First-principles data

rutile SnO2 (No. 136) by HSE06 -> computed direct gap Eg,dir 2.927 eV, energy difference ΔE with respect to the Pnma phase -181.1 meV per atom; vs experiment: band gap = 3.8 eV (rutile, powder, UV-vis-NIR diffuse reflectance)
anti-NiAs-type CrH by LAK -> lattice constant a 2.895 Å, unit cell dimension c 4.618 Å; vs experiment: a = 2.719, c = 4.433 Å (powder, 8 K, neutron diffraction)